Computed values

Compound	Symmetry	System	Functional	Remark	Volume per atom [A^3/atom]	experiment
AlAsO4	C2221	-	GGA-PBEsol	-	15.5	AlAsO4 (P3121): volume = 13.61 Å³/atom (173 K, diffraction)
Ga2In2Ba	I4/mmm	under an applied pressure of 6 GPa	GGA-PBEsol	-	22.7	-
Ru2MoTi3	P4/mmm	-	MS0	-	14.8	-
Y3Mg3IrCu2	P-62m	-	r²SCAN	-	21.3	-
GaTi2Sb3	P-4m2	-	LAK	-	21.0	-
Mo8Ta	I4/mmm	-	r²SCAN	-	15.9	-
SnSe2	I-42d	-4.5% strain applied along the [110] axis	vdW-DF2	doubtful: it relaxed to a cell whose proportions differ from the given one's by over 8%	34.4	unstrained SnSe2 (P-3m1): volume = 25.73 Å³/atom (diffraction)
Zn5Ni4Ti	P4/mmm	-	r²SCAN	-	12.3	-
Mo3Co4ZnGe4	I-42m	-	r2SCAN+rVV10	-	14.4	-
Mg3CaSe4	Cm	under an applied pressure of 1 GPa	TM	-	25.4	-
YNi2Si2	I4/mmm	-	GGA-PBEsol	-	14.6	volume = 14.97 Å³/atom (diffraction)
Pd3Fe	I4/mmm	-	DFT-LDA	-	13.6	-
Cu2N2C2SO	Pm	-	MACE-MPA-0+D3(BJ) (machine-learned potential)	doubtful: it relaxed to a cell whose proportions differ from the given one's by over 8%	14.7	-
Al3Zn2Zr3	Cmcm	-	r²SCAN	-	18.1	-
B2PAs	P-4m2	-	GGA-PBEsol	-	12.5	-
Ga2Se3	Cm	-	GGA-PBEsol	-	26.9	Ga2Se3 (Cc): volume = 24.56 Å³/atom (diffraction)